FeSiO3 (Pbca) was studied in r²SCAN+U+rVV10, where its bulk modulus equals 110 GPa. In experiments on FeSiO3 (Pbca), the bulk modulus is 101 GPa (295 K, Voigt-Reuss-Hill average of measured elastic constants).
LaPd2GeSi (#107) was studied in r2SCAN meta-GGA, where its mean Bader charge (La) equals 1.61 e, its mean Bader charge (Pd) equals -0.68 e, its mean Bader charge (Ge) equals -0.35 e and its mean Bader charge (Si) equals 0.10 e.